First-principles data

Ta3Sb4 in C2/m
functional: r2SCAN+rVV10
volume per atom: 21.8 Å³/atom

ScAg2Zn6 in Immm
functional: r2SCAN
volume per atom: 16.2 Å³/atom

Al3Co2Cu2 in I4/mmm, at 3 GPa
functional: SevenNet-l3i5 (machine-learned potential)
volume per atom: 12.1 Å³/atom

CS14 in R-3m, at 4 GPa
functional: r2SCAN+rVV10
volume per atom: 21.1 Å³/atom
measured: CS14 (R-3m) at ambient pressure: volume = 25.30 Å³/atom (diffraction)

Sc2Hf5S13 in R3
functional: r2SCAN+rVV10
volume per atom: 22.4 Å³/atom

CaMgIn in P4/nmm
functional: r2SCAN
volume per atom: 27.9 Å³/atom

InSnP in F-43m
functional: MS2
volume per atom: 26.6 Å³/atom

CH7Ga3O in P-1, at 1.5 GPa
functional: HSE06+D3(BJ)
volume per atom: 12.4 Å³/atom

magnesium zirconate (MgZrO3) in R-3
functional: r2SCAN
volume per atom: 11.6 Å³/atom

Mg6CuZn in I4/mmm
functional: r2SCAN
volume per atom: 19.4 Å³/atom

CsNaAg2Cl4 in I222
functional: r2SCAN+rVV10
volume per atom: 28.6 Å³/atom

KLiCu2Br4 in I222, -0.5% uniaxial strain along [010]
functional: HSE06
volume per atom: 29.4 Å³/atom

NbMo2 in I4/mmm
functional: PBEsol
volume per atom: 16.0 Å³/atom

BaLa2Cu in P4mm
functional: r2SCAN+SOC
volume per atom: 34.6 Å³/atom

AgCuSb in P4/nmm
functional: r2SCAN
volume per atom: 18.8 Å³/atom

La8As3Se5 in R-3m
functional: r2SCAN+rVV10
volume per atom: 28.6 Å³/atom

SrCaAgBi in F-43m
functional: vdW-DF3-opt1
volume per atom: 28.9 Å³/atom

Zr2Ti2Mn3Rh in P4mm, 2 + 2 superlattice
functional: PET-OMat-S (machine-learned potential)
remark: doubtful: it relaxed to a cell whose proportions differ from the given one's by over 8%
volume per atom: 15.2 Å³/atom

MgHgZn2TeSe3 in Cm, Cm order with 67% unlike pairs
functional: PBEsol
volume per atom: 26.2 Å³/atom

alpha-VIr
functional: LDA
volume per atom: 13.1 Å³/atom
measured: volume = 13.67 Å³/atom (diffraction)

ScZrGe in P4/nmm
functional: r2SCAN
volume per atom: 20.9 Å³/atom

SrRu2GeAs in I4mm
functional: HSE06
volume per atom: 19.0 Å³/atom

Sc3TaN4 in P63/mmc
functional: r2SCAN
volume per atom: 11.0 Å³/atom

TiPt2S2Se4 in P3m1
functional: GFN1-xTB (tight binding)
remark: doubtful: it relaxed to a cell whose proportions differ from the given one's by over 8%
volume per atom: 17.9 Å³/atom

Hg2Ga3AlIn2 in Immm
functional: r2SCAN
volume per atom: 22.1 Å³/atom

Ba2Zn6Sn3 in P-62m
functional: r2SCAN
volume per atom: 24.6 Å³/atom

Mg2RhZn6 in P-3m1
functional: r2SCAN
volume per atom: 16.0 Å³/atom

Ta2WTiSe8 in P-6m2
functional: rev-vdW-DF2
volume per atom: 21.8 Å³/atom

MnP-type nickel monosilicide
functional: PBEsol
volume per atom: 11.8 Å³/atom
measured: volume = 12.10 Å³/atom (diffraction)

YbNi2Ge2 in I4/mmm
functional: r2SCAN
volume per atom: 15.9 Å³/atom

GaB2N2P in I-4m2, -0.5% biaxial strain in the (110) plane
functional: SevenNet-0 (machine-learned potential)
remark: doubtful: it relaxed to a cell whose proportions differ from the given one's by over 8%
volume per atom: 9.5 Å³/atom

Ta3TiV2C6 in P4mm
functional: PBEsol
volume per atom: 10.1 Å³/atom